formula, space group, case, theory, computed band-gap energy [eV], lab value
Na₂YIO₆, "P2₁/c, No. 14", -, hybrid DFT (HSE06), 4.67, -
Na₂MnSb₂S₆, "C2/m, No. 12", -, hybrid DFT (HSE06), 0.00, -
V₂BC, "Amm2, No. 38", -, hybrid DFT (HSE06), 0.00, -
In₂SnGeP₄, "Fmm2, No. 42", -, hybrid DFT (HSE06), 0.00, -
Be₂Zn₃S₄Se, "I4̄m2, No. 119", sheared by +3.6% between the [100] and [001] axes, GW (G0W0 from r²SCAN), 4.15, -
Sr₂Pt₂Si, "C2/c, No. 15", -, hybrid DFT (HSE06), 0.00, -
Cu₂MnGeTe₂S₂, "C2, No. 5", -, DFT (r2SCAN), 0.61, -
SrGe₄O₉, "P321, No. 150", -, GW (G0W0 from r²SCAN), 6.19, -
B2 RhIn, -, -, hybrid DFT (HSE06), 0.00, -
Au3Sn6BiSb2, C2/m, -, DFT (r2SCAN), 0.00, -
ordered Mg₀.₅Hg₀.₅Cl₂, "C2/m, No. 12", -, hybrid DFT (HSE06), 3.69, -
Ag3W2O8, C2/m, -, hybrid DFT (HSE06), 1.69, -
cotunnite (PbCl2), Pnma, on the r2SCAN+rVV10 structure, r²SCANh, 4.90, "band gap 4.86 eV (probably a direct gap, at an unstated temperature, from optical spectra, on microcrystals embedded in NaCl)"
ZrW₅N₆, "P3̄m1, No. 164", -, hybrid DFT (HSE06), 0.00, -
ordered Mg₀.₄Cd₀.₆Se, "I4̄m2, No. 119", -, hybrid DFT (HSE06), 2.25, -
Zn₁₉Zr₁₉NbN₄₀, "Cm, No. 8", -, DFT (r2SCAN), 0.00, -
InGa2SbAs2, Cm, -, vdW-DF3-opt1, 0.00, -